Cd$_{2}$MnTe$_{3}$ (space group P3m1, no. 156)
functional: r2SCAN+rVV10
formation energy: -0.52 eV per atom

MoCu (space group Amm2, no. 38)
functional: vdW-DF-C09
remark: doubtful: it includes the strain energy of another functional's geometry
formation energy: 0.28 eV per atom

ordered Ga$_{0.5}$Al$_{0.5}$P$_{0.25}$Sb$_{0.75}$ (space group Pmm2, no. 25)
functional: GAM
formation energy: 0.08 eV per atom

ordered LaInSe$_{2.5}$S$_{0.5}$ (space group Cm, no. 8)
functional: HSE06+D3(BJ)
formation energy: -1.37 eV per atom

D022 TaAl3 (space group I4/mmm)
functional: r²SCAN
formation energy: -0.37 eV per atom
experiment: formation enthalpy = -95.3 kJ/mol (298 K, Knudsen effusion mass spectrometry)

SbB$_{2}$N$_{3}$ (space group P6$_{3}$/m, no. 176)
functional: vdW-DF3-opt2
remark: doubtful: it includes the strain energy of another functional's geometry
formation energy: -0.24 eV per atom

La$_{2}$YRhO$_{6}$ (space group P2$_{1}$/c, no. 14)
functional: r²SCAN
formation energy: -3.05 eV per atom

K2PaNpTe4 (space group P2/m)
functional: r2SCAN+rVV10
formation energy: -1.29 eV per atom

Ca$_{3}$Mg$_{4}$Zn$_{4}$ (space group Immm, no. 71)
functional: r²SCAN
formation energy: -0.17 eV per atom

SrPdFeP$_{2}$ (space group F222, no. 22)
functional: PBEsol
formation energy: -0.78 eV per atom

SO2 (space group Aea2)
functional: SevenNet-0 (machine-learned potential)
remark: doubtful: it includes the strain energy of another functional's geometry
formation energy: -1.09 eV per atom

Mg$_{6}$ZnMnO$_{8}$ (space group P4/mmm, no. 123)
functional: r2SCAN+U
formation energy: -2.72 eV per atom

YMg$_{2}$ (space group Fd$\bar{3}$m, no. 227)
functional: r²SCAN
formation energy: -0.11 eV per atom
experiment: YMg2 (P63/mmc): formation enthalpy = -36.01 kJ/mol (calorimetry)

BaCd$_{2}$ (space group Fd$\bar{3}$m, no. 227)
functional: HSE06
remark: doubtful: it includes the strain energy of another functional's geometry
formation energy: -0.29 eV per atom

LiHgZn$_{3}$InS$_{6}$ (space group C2, no. 5)
functional: r²SCAN
formation energy: -0.89 eV per atom

CoAlIrO$_{6}$ (space group P$\bar{3}$1c, no. 163)
functional: r2SCAN+U
formation energy: -1.54 eV per atom

KCuRh$_{2}$O$_{4}$ (space group P$\bar{3}$m1, no. 164)
functional: r2SCAN+U
formation energy: -1.11 eV per atom

Co$_{6}$Si$_{2}$B (space group P$\bar{6}$2m, no. 189)
functional: r²SCAN
formation energy: -0.24 eV per atom

Sc$_{2}$MoC$_{2}$ (space group C2/c, no. 15)
functional: r2SCAN+SOC
formation energy: -0.63 eV per atom

NiInCu$_{2}$ (space group I$\bar{4}$m2, no. 119)
functional: HSE06
formation energy: -0.06 eV per atom

TiTa$_{2}$Nb (space group Fm$\bar{3}$m, no. 225)
functional: r²SCAN
formation energy: 0.06 eV per atom

Pt$_{2}$PbGa$_{2}$ (space group P6$_{3}$/mmc, no. 194)
functional: LDA
formation energy: -0.48 eV per atom

YbGa7Al7SiAs16 (space group C2)
functional: HSE06
formation energy: -0.48 eV per atom

CsPdH$_{2}$ (space group Cmcm, no. 63)
functional: r²SCAN
formation energy: -0.33 eV per atom

CaPm$_{31}$N$_{31}$S (space group P1, no. 1)
functional: HSEsol
formation energy: -1.61 eV per atom

La12Si6Bi (space group Im-3)
functional: r²SCAN
formation energy: -0.65 eV per atom

Sn2SSe3 (space group P-3m1)
functional: HSE06
remark: doubtful: it includes the strain energy of another functional's geometry
formation energy: -0.39 eV per atom

Ru$_{2}$O$_{5}$ (space group Cmmm, no. 65)
functional: r²SCAN
formation energy: -0.92 eV per atom

BaAuSn (space group Pnma)
functional: PET-MAD-S 1.6 (machine-learned potential)
formation energy: -0.77 eV per atom

La$_{2}$SiTe (space group P6$_{3}$/mmc, no. 194)
functional: r2SCAN+rVV10
formation energy: -1.32 eV per atom

Ce$_{2}$OsRhAs$_{2}$O$_{2}$ (space group P$\bar{4}$m2, no. 115)
functional: r²SCAN
formation energy: -2.02 eV per atom

CuHfTaTe$_{5}$ (space group P2$_{1}$/m, no. 11)
functional: r2SCAN+rVV10
formation energy: -0.56 eV per atom